{"formula": "tetragonal BPSe4", "sg": "I-4, tetragonal", "xc": "PET-OMAD-S (machine-learned potential)", "lowest zone-centre optic mode frequency (negative when imaginary) [1/cm]": 69.04, "mean linear expansion coefficient α at room temperature [ppm/°C]": 6.188, "Grüneisen parameter at room temperature": 0.320, "heat capacity at constant pressure (300 K) [J/(mol K)]": 128.88, "S at 298.15 K [J/(mol K)]": 184.80}
{"formula": "Ni3Sn", "sg": "P63/mmc", "case": "double counting: fixed, kelvin: 600", "experiment": "Ni3Sn (P63/mmc): band gap = 0 eV (a metal, no gap), Sommerfeld coefficient = 9 mJ/(mol K²) (from the heat capacity, on a polycrystal)", "xc": "PBEsol+DMFT at 600 K with a fixed double counting, paramagnetic", "paramagnetic DMFT band gap [eV]": 0.0, "mass enhancement m*/m from DFT+DMFT": 1.5, "coefficient of the T-linear electronic heat capacity per formula unit in DMFT [mJ/(mol K²)]": 6.9, "max. long-lived local moment m_z (DMFT, PM phase) [Bohr magnetons]": 0.1, "largest instantaneous local magnetic moment along one axis from DMFT [Bohr magnetons]": 0.98}
{"formula": "monoclinic Na2PtCl6", "sg": "P2_1/c, monoclinic", "case": "element: Na", "xc": "a learned potential, harmonic, on a structure that the potential relaxed and DFT didn't", "ω_upper/ω_lower of the lowest phonon gap (MLIP, 1 if none)": 1.52, "E_ZP (ML potential) [meV atom⁻¹]": 32.7, "vibrational entropy at 298 K from a machine-learning potential [J/(mol K)]": 313.2, "sodium phonon band centre from a machine-learned interatomic potential [1/cm]": 125, "MLIP-predicted per-axis RMS thermal displacement of Na atoms at 298 K [Å]": 0.192}
{"formula": "tetragonal YCo2Si2", "sg": "I4/mmm, tetragonal", "xc": "PBEsol", "lowest zone-centre optic mode frequency (negative when imaginary) [1/cm]": 176.9, "mean linear expansion coefficient α at room temperature [ppm/°C]": 8.188, "Grüneisen parameter at room temperature": 1.523, "heat capacity at constant pressure (300 K) [J/(mol K)]": 110.95, "S at 298.15 K [J/(mol K)]": 118.15}
{"formula": "tetragonal Ti4N5", "sg": "I4/m, tetragonal", "xc": "a learned potential, harmonic, on a structure that the potential relaxed and DFT didn't", "ω_upper/ω_lower of the lowest phonon gap (MLIP, 1 if none)": 1, "E_ZP (ML potential) [meV atom⁻¹]": 77.0, "vibrational entropy at 298 K from a machine-learning potential [J/(mol K)]": 130.5}
{"formula": "orthorhombic HfPdAu2", "sg": "Pmmn, orthorhombic", "case": "element: Au", "xc": "a learned potential, harmonic, on a structure that the potential relaxed and DFT didn't", "ω_upper/ω_lower of the lowest phonon gap (MLIP, 1 if none)": 1, "E_ZP (ML potential) [meV atom⁻¹]": 21.7, "vibrational entropy at 298 K from a machine-learning potential [J/(mol K)]": 163.6, "gold phonon band centre from a machine-learned interatomic potential [1/cm]": 107, "MLIP-predicted per-axis RMS thermal displacement of Au atoms at 298 K [Å]": 0.071}
{"formula": "Rb2Pt3Te4", "sg": "Fddd", "case": "temperature: 300", "xc": "self-consistent phonons (a learned potential corrected by PBEsol, on DFT's structure as the potential relaxed it when warm)", "lattice vibrational contribution to the entropy at room temperature within SCPH on a PBEsol-corrected potential [J/(mol K)]": 438.3}
{"formula": "tetragonal TaSiAs", "sg": "P4/nmm, tetragonal", "xc": "PET-OMAD-S (machine-learned potential)", "lowest zone-centre optic mode frequency (negative when imaginary) [1/cm]": 103.4, "mean linear expansion coefficient α at room temperature [ppm/°C]": 8.309, "CTE perpendicular to c at room temperature [ppm/°C]": 8.847, "linear thermal expansivity along c at room temperature [ppm/°C]": 7.234, "Grüneisen parameter at room temperature": 1.718, "heat capacity at constant pressure (300 K) [J/(mol K)]": 68.07}